Computed values

## NbMo3 in Fm-3m
PET-OMAD-S (machine-learned potential) results
speed of sound (shear waves, polycrystal): 2.857 km/s
ΘD (elastic): 380.9 K

## K4ZnBi2 in R-3m
PBE results
calculated Eg (direct): 0.47 eV

## CaF2 in Fm-3m
HSE06 results
static dielectric constant: 8
experiment: static permittivity = 6.7 (fluorite, at 640 kHz)

## rhombohedral KNbO3, ε_biax = -1.5% in the (0001) plane
PBEsol results
strain perpendicular to the (0001) plane: 1.004 %

## InBSb2 in P-4m2
LDA results
minimum optical phonon frequency ω_min at the Γ point (imaginary modes negative): 43.82 cm^-1

## CaAc2HfS6 in P21/c
r2SCAN results
total magnetic moment per atom: 0.0 Bohr magnetons per atom

## FeNbO4 in I41md
r²SCAN+rVV10 results
maximum altermagnetic splitting ΔE_max: 0.81 eV
mean altermagnetic spin-splitting energy ⟨ΔE⟩: 0.164 eV
energy of the lowest non-altermagnetic order relative to the lowest altermagnetic order: 41.8 meV per magnetic atom

## MgCrO4 in F-43m, no spin
PBE results
calculated Eg (direct): 2.92 eV

## Sr2NH in R-3m, uniaxially strained by -1.2% along [11-20]
PBE results
calculated smallest direct gap: 1.788 eV

## Li3BN2 in C2/m
HSE06, on the structure from r²SCAN+rVV10, of the electrons alone results
index of refraction calculated with HSE06: 1.893
HSE06 birefringence: 0.303

## PbMg(BO3)2 in R-3
HSE06+D3 results
total magnetic moment per atom: 0.0 Bohr magnetons per atom

## GeF2 in I-4
r²SCAN+rVV10 results
mean atomic volume: 16 Å³ per atom
experiment: GeF2 (P212121): volume = 16.73 Å³/atom (diffraction)

## In2AlPAs2 in I-4m2
r²SCAN+D3(BJ) results
hole effective mass mh* harmonically averaged over directions: 0.175 m0

## cubic BAs in F-43m, +4.5% strain along [111], no Poisson relaxation
PBE+D3(BJ) results
electron effective mass: 0.33 m0

## MgSnO2 in P-4m2
SCAN results
remark: doubtful
electronic DOS in a window of about ±0.2 eV centered on the Fermi energy: 0.045 states/eV per atom

## LiRhSe2 in P-3m1
HSE06 results
calculated energy gap: 1.2 eV

## WC-type ZrS
r2SCAN results
total magnetic moment per atom: 0.0 Bohr magnetons per atom

## BaZn2Sb2 in Pnma, no spin
r2SCAN results
mean atomic volume: 28 Å³ per atom

## hexagonal close-packed Re, +2.4% biaxial (0001) strain at constant perpendicular cell length
PBEsol results
remark: without LO-TO splitting
top zone-centre optical mode: 104 cm^-1

## LiMn2Ti3O8 in C2/m
r²SCAN+U results
highest magnetic moment on any atom: 3.98 μ_B
magnetization: 0.00 T
energy change from FM to the most stable non-FM ordering: -14 meV per magnetic atom

## Cs2Na2ZrTe4 in C222
r²SCAN+rVV10 results
remark: without LO-TO splitting
top zone-centre optical mode: 248 cm^-1

## C15 TaV2 in Fd-3m
SevenNet-l3i5 (machine-learned potential) results
mean atomic volume: 15 Å³ per atom
experiment: volume = 15.29 Å³/atom (diffraction)

## TcH in R-3m
r2SCAN results
crystal density: 10.26 g/cm³
energy relative to the most stable decomposition products: 24 meV/atom
cohesive energy per atom: 4.35 eV per atom
N(EF): 0.29 per eV per atom

## zinc-blende AlP in F-43m, ε_biax = +1% in the (001) plane
PBEsol results
crystal density: 2.322 g/cm³
average distance from each atom to its closest neighbor: 2.379 Å
minimum first-shell distance around P: 2.379 Å
maximum first-shell bond length around phosphorus: 2.379 Å
strain perpendicular to the (001) plane: -1.052 %
experiment: unstrained AlP (zincblende, F-43m): density = 2.42 g/cm³ (298 K)

## cubic RbNiF3 in Pm-3m
r2SCAN results
crystal density: 4.95 g/cm³
energy relative to the most stable decomposition products: -19 meV/atom
cohesive energy per atom: 4.22 eV per atom
experiment: RbNiF3 (6H, P63/mmc): density = 4.742 g/cm³ (single crystal, X-ray density, X-ray diffraction)

## CuTeBr in Fddd, sheet, number of layers: 1
PBE+D3(BJ) results
cleaving energy: 0.4 J/m^2

## Hg3Bi2S2Cl8 in C2/m, lead-on-bismuth substitution (Pb(Bi)), x_Pb = 16.7%
rVV10 results
total spin magnetic moment of the cell: 0.997 μ_B
largest atomic spin magnetic moment: 0.107 μ_B

## ThHfO4 in I41/amd
r²SCAN+rVV10 results
ΔHf: -3.9 eV per atom

## IrSi3P3 in Cm
r²SCAN+rVV10 results
ΔHf: -0.5 eV per atom

## LiMgH3 in R3c
r2SCAN results
mean atomic volume: 9 Å³ per atom

## palmierite-type Sr3V2O8
PBE results
total magnetic moment per atom: 0.0 Bohr magnetons per atom

## AgCuSn in F-43m
PBE results
electronic DOS in a window of about ±0.2 eV centered on the Fermi energy: 0.368 states/eV per atom
average Fermi velocity: 11.27 10⁵ m/s